Calculated properties

Formula; Space group; Case; experiment; Theory; Result
K2HfB6O12; R-3; -; -; r2SCAN; magnetic moment per atom 0.00 μB/atom
rock-salt lead(II) telluride; -; -; volume 33.36 Å³/atom (120 K, diffraction); PET-OMat-S (machine-learned potential); mean atomic volume 35.5 A^3/atom
KCoCrF6; F-43m; -; -; r²SCAN+U; "largest site-resolved magnetic moment 2.65 μ_B; net magnetization 0.57 T; energetic preference for ferromagnetism over the lowest-lying alternative ordering 9 meV per magnetic atom"
Cs2BiReO6; R3m; -; -; r2SCAN; static dielectric constant ε_0 49.4
Al3P2Sb; I-4m2; +1.6% biaxial strain in (001), no Poisson relaxation; -; HSE06@PBE; calculated direct band gap 1.828 eV
Pd5HgP; P4/mmm; -; -; PBEsol; "density 11.87 g/cc; total DOS at the Fermi energy 0.37 per eV per atom"
Au2Se; Pn-3m; -; -; PBE; formation energy -0.01 eV/atom
α-quartz beryllium fluoride; P3_121; (10-11) surface plane; -; r2SCAN; surface formation energy 0.82 J/m^2
zinc-blende SiGe; -; -; -; PET-OMAD-S (machine-learned potential); mean atomic volume 21.2 A^3/atom
CaPb3Se4; Pm-3m; -; -; PBE; "harmonic average of the effective mass of holes over crystal directions 0.122 m₀; polycrystalline shear modulus in the Voigt-Reuss-Hill approximation 27.19 GPa; Young's modulus (Voigt–Reuss–Hill average) 68.49 GPa; ω_max(Γ) of the simulation cell 134.7 cm^-1; E_mix (ref. CaSe and PbSe, both Fm-3m) 6.609 meV/atom; VRH Poisson's ratio 0.260"
SnSe with Na impurities at 10^18.83 cm⁻³, grown at 370 °C under conditions corresponding to 1 on a scale from anion-poor (0) to anion-rich (1); -; -; -; VASP (PBEsol with hybrid band edges); "log10 of the free hole concentration p in cm⁻³ 18.86; log10 of the number of compensating elementary charges per cm³ 12.55; log10 concentration at the solubility limit (at./cm³) 19.69; supersaturation in energy terms -0.230 eV"
YScAl2O6; Pmc21; -; -; r2SCAN; magnetic moment per atom 0.00 μB/atom
CuMnO3F; Imma; -; -; r2SCAN; mean atomic volume 9.5 A^3/atom
orthorhombic perovskite yttrium cobaltite; -; -; -; r2SCAN; "density 6.37 g/cc; formation energy ΔE_cp relative to the most competing phases -9 meV/atom"
Na3BaSrN; P-3m1; -; -; r2SCAN; "density 2.39 g/cc; formation energy ΔE_cp relative to the most competing phases 3 meV/atom; crystal binding energy relative to isolated atoms 2.29 eV/atom; total DOS at the Fermi energy 0.38 per eV per atom"
Sc2Ta2Os2Pt; I4/mmm; -; -; r2SCAN; "density 14.52 g/cc; formation energy ΔE_cp relative to the most competing phases 14 meV/atom; crystal binding energy relative to isolated atoms 7.29 eV/atom; total DOS at the Fermi energy 0.31 per eV per atom"
LaTe; Fm-3m; on the lattice of InTe; -; PBEsol; "average nearest-neighbor distance ⟨d_NN⟩ 3.081 Å; average distance from the La site to its 6 nearest neighbors 3.081 Å"
Cu2FeI4; I-42m; -; -; r²SCAN+rVV10; "density 5.39 g/cc; crystal binding energy relative to isolated atoms 2.94 eV/atom"
L21 HfPd2Al; -; -; -; r2SCAN; mean atomic volume 16.2 A^3/atom
Zr2Re12P7; P-6; -; -; PBEsol; "density 14.51 g/cc; total DOS at the Fermi energy 0.76 per eV per atom"
Cd2(SO4)S; I-42d; -; -; r2SCAN; "density 4.10 g/cc; formation energy ΔE_cp relative to the most competing phases 60 meV/atom; crystal binding energy relative to isolated atoms 3.72 eV/atom"
Ba2SrWO6; C2/m; -; -; r2SCAN; "density 6.73 g/cc; formation energy ΔE_cp relative to the most competing phases -37 meV/atom; crystal binding energy relative to isolated atoms 6.08 eV/atom"
CuGaBr4; P2/m; 2D sheet, 2L; -; PBE+D3(BJ); cleaving energy 0.26 J/m^2
rock-salt CaO; Fm-3m; -; smallest direct gap 6.88 eV (NaCl structure, 2 K, at X); PBE0@PBE; calculated direct band gap 6.773 eV